## tetragonal Ca2 O7 Sr1 Ti2 (I4/mmm)
r2SCAN+D3(BJ) results
volume per atom: 12.1 Å³/atom

## tetragonal Ru1 Sc2 Zn4 (P4/nmm)
r²SCAN results
volume per atom: 16.0 Å³/atom

## tetragonal Ca1 Co2 Ga1 Si1 (I4mm)
HSE results
volume per atom: 15.6 Å³/atom

## Pd6Pt3Sn (P21/m)
r²SCAN results
volume per atom: 15.5 Å³/atom

## trigonal ordered Mg0.25Cd0.75S0.5Te0.5 (P3m1)
r²SCAN results
volume per atom: 29.6 Å³/atom

## trigonal Ge1 Ni2 Te5 (P-3m1)
r2SCAN+rVV10 results
volume per atom: 24.1 Å³/atom

## tetragonal La3 Na1 Te4 (I4/mmm)
r2SCAN+rVV10 results
volume per atom: 33.6 Å³/atom

## trigonal ordered Ga0.75Al0.25N (P3m1), biaxially strained by -2.4% in the (0001) plane
vdW-DF3-opt2 results
volume per atom: 10.9 Å³/atom

## VRu2Zn (P4/mmm), -1.5% uniaxial strain along [110]
PET-MAD-S 1.6 (machine-learned potential) results
volume per atom: 13.3 Å³/atom

## rhombohedral sodium azide (R-3m)
WC results
volume per atom: 15.0 Å³/atom

## tetragonal Bi1 O4 Sc1 (I-4m2)
HSE results
volume per atom: 14.5 Å³/atom

## tetragonal Ag1 H4 N1 Te4 W1 (I-4)
LDA results
volume per atom: 19.7 Å³/atom

## pseudowollastonite-type strontium metasilicate
PET-OMAD-S (machine-learned potential) results
volume per atom: 14.8 Å³/atom
experiment: volume = 14.87 Å³/atom (293 K, diffraction)

## hexagonal Co1 Ge1 Ti1 (P-62m), uniaxial strain ∥ [11-20]: -3.6%
PET-OMat-S (machine-learned potential) results
volume per atom: 13.6 Å³/atom

## Au2Cd (Immm)
optB88-vdW results
volume per atom: 19.1 Å³/atom

## MgCdZn3O5 (R3m)
BEEF-vdW results
volume per atom: 13.4 Å³/atom

## monoclinic C10H9NO (P21)
r2SCAN+rVV10 results
volume per atom: 9.2 Å³/atom
experiment: volume = 10.08 Å³/atom (293 K, diffraction)

## tetragonal Au8 Ni1 Pt1 (P4/m)
HISS results
volume per atom: 16.5 Å³/atom

## trigonal Bi4 Ga2 S9 (P-3c1)
HSE06+D3 results
volume per atom: 23.1 Å³/atom

## monoclinic ordered In0.8Ga0.2N (C2/m)
PET-OMat-S (machine-learned potential) results
volume per atom: 12.4 Å³/atom

## orthorhombic Ag2 Se3 (Immm)
r²SCAN results
volume per atom: 22.7 Å³/atom

## tetragonal Ag3 Al4 Au1 La2 (P-4m2)
r²SCAN results
volume per atom: 21.2 Å³/atom

## rhombohedral Pd2 Te3 (R-3m)
r2SCAN+rVV10 results
volume per atom: 23.6 Å³/atom

## PdSe2 (Pa-3), +0.75% biaxial strain in the (001) plane
r²SCAN results
volume per atom: 20.3 Å³/atom
experiment: unstrained PdSe2 (Pbca): volume = 21.20 Å³/atom (diffraction)